Calculated properties

LaRh2B2C in I4/mmm
functional: r2SCAN
ρ: 8.08 g/cm3
decomposition energy (negative if stable): -19 meV per atom
energy of cohesion: 6.47 eV per atom
DOS(EF): 0.33 per eV per atom

CuNiAl3 in P3m1
functional: PBEsol
bulk modulus B: 130 GPa

Cs3GeF7 in Pm-3m
functional: r2SCAN+rVV10
ρ: 4.57 g/cm3
decomposition energy (negative if stable): 43 meV per atom
energy of cohesion: 4.15 eV per atom

InPS4 in I-4
functional: r2SCAN
lowest zone-centre optic mode frequency (negative when imaginary): 84.75 cm^-1

WMoSi4 in P4/mmm
functional: PET-OMAD-S (machine-learned potential)
bulk modulus B: 208 GPa

cubic BAs in F-43m
functional: PBEsol on HSE06 bands + spin-orbit coupling
isotropically averaged electron mobility μe at 300 K: 1346 cm²/Vs
μe along the stress axis at 300 K: 1346 cm²/Vs
average electron mobility perpendicular to the stress at 300 K: 1346 cm²/Vs
Tr(μh)/3 at T = 300 K: 2125 cm²/Vs
hole mobility along the stress direction at 300 K: 2125 cm²/Vs
mean hole mobility transverse to the applied stress at 300 K: 2125 cm²/Vs

10^18 cm⁻³ As-doped CdTe from growth at 900 °C and anion share 0
functional: r2SCAN
log₁₀(p/cm⁻³): 17.84
decimal logarithm of the compensation charge density in cm⁻³: 16.23
dopant supersaturation: -0.797 eV

Ge3Si in P3m1, -1.5% uniaxial deformation along [0001], cell otherwise fixed
functional: HSE06
calculated direct band gap: 0.531 eV

Li2BaP2O7 in Cmm2
functional: r2SCAN
average volume per atom: 11.9 Å³ per atom
experimental value: Li2BaP2O7 (C2/c): volume 12.82 Å³/atom (293 K, diffraction)

Sr2SnSe4 in Fd-3m
functional: r2SCAN+rVV10
average volume per atom: 31.7 Å³ per atom

Hg3O2Cl2 in P2_1/c
functional: r2SCAN+D4
magnetic moment per atom: 0.00 μ_B/atom

NbMoCN in P3m1
functional: SevenNet-0 (machine-learned potential)
C44: 94.74 GPa
ν (Hill average): 0.354
speed of sound (longitudinal, polycrystalline): 7.657 km s⁻¹
isotropic aggregate VS: 3.639 km s⁻¹
Debye temperature from elastic constants: 550.2 K